r²SCAN gives YMg$_{2}$In$_{3}$ intermetallic (P4/mmm) a shear modulus of 34 GPa and a Young's modulus E of 84 GPa.

r²SCAN gives RhHf3S6 (R-3) a shear modulus of 45.8 GPa, a Young's modulus E of 113 GPa, a ν of 0.23, a crystallographic density D$_{x}$ of 7.03 g/cm3, a B of 70.6 GPa and a universal anisotropy factor A$_{U}$ of 0.31.

r²SCAN gives lithium platinum germanide (Li$_{2}$Pt$_{3}$Ge) (R$\bar{3}$m) a shear modulus of 58 GPa and a Young's modulus E of 153 GPa.

r²SCAN+U gives cerium oxide (Ce$_{2}$O$_{3}$) (P$\bar{3}$m1) a shear modulus of 44.8 GPa, a Young's modulus E of 120 GPa, a ν of 0.34, a crystallographic density D$_{x}$ of 6.87 g/cm3, a B of 121 GPa and a universal anisotropy factor A$_{U}$ of 2.5. Measurements on it find a density of 6.86 g/cm³ (trigonal) and a bulk modulus of 107 GPa (hexagonal A-type, powder, 300 K, angle-dispersive X-ray diffraction in diamond anvil cell).

r²SCAN predicts that HfNiAl5 (P4/mmm) has a shear modulus of 71.9 GPa, a Young's modulus E of 180 GPa, a ν of 0.25, a crystallographic density D$_{x}$ of 5.55 g/cm3, a B of 119 GPa and a universal anisotropy factor A$_{U}$ of 0.18.

r²SCAN predicts that Rh4CuGa3 (R-3m) has a shear modulus of 87.7 GPa, a Young's modulus E of 231 GPa, a ν of 0.32, a crystallographic density D$_{x}$ of 10.7 g/cm3, a B of 213 GPa and a universal anisotropy factor A$_{U}$ of 0.30.

r²SCAN gives TiFeAl$_{2}$ intermetallic (F$\bar{4}$3m) a shear modulus of 61.9 GPa, a Young's modulus E of 156 GPa, a ν of 0.26, a crystallographic density D$_{x}$ of 4.76 g/cm3, a B of 110 GPa and a universal anisotropy factor A$_{U}$ of 2.9.

r²SCAN gives scandium aluminum nitride (Sc$_{4}$AlN$_{3}$) (P6$_{3}$/mmc) a shear modulus of 112 GPa and a Young's modulus E of 267 GPa.

r²SCAN predicts that TiNbVAl intermetallic (F$\bar{4}$3m) has a shear modulus of 67.1 GPa, a Young's modulus E of 172 GPa, a ν of 0.28, a crystallographic density D$_{x}$ of 5.59 g/cm3, a B of 131 GPa and a universal anisotropy factor A$_{U}$ of 0.87. Experiment gives TiNbVAl (bcc, Im-3m) a density of 5.5 g/cm³.

r²SCAN+rVV10 gives lithium aluminum selenide (P-4m2, tetragonal) a shear modulus of 20 GPa and a Young's modulus E of 52 GPa.

r²SCAN predicts that Zr5Ru4Zn (P4/mmm) has a shear modulus of 81.2 GPa, a Young's modulus E of 210 GPa, a ν of 0.30, a crystallographic density D$_{x}$ of 8.78 g/cm3, a B of 171 GPa and a universal anisotropy factor A$_{U}$ of 0.16.

r²SCAN predicts that magnesium zirconium oxide (MgZr$_{3}$O) (Pm$\bar{3}$m) has a shear modulus of 24 GPa and a Young's modulus E of 68 GPa.